formula & symmetry & case & method & result & observed \\
\hline
wurtzite BP & - & -2.4% biaxial strain parallel to (11-20) & GFN1-xTB (tight binding) & calculated E$_g$ 2.33 eV & unstrained BP (F-43m): band gap = 2.0 eV (300 K) \\
rock-salt SrO & - & - & HSE06@PBE & calculated E$_g$ 5.02 eV & band gap = 5.7 eV \\
Mn2FeSi & F-43m & no spin & r²SCAN & modulus of rigidity (G) 127 GPa; elastic modulus (E) 332 GPa & - \\
PdCl$_2$ & Cccm, orthorhombic & - & r²SCAN+rVV10 & magnetic moment 0.00 μB/atom & - \\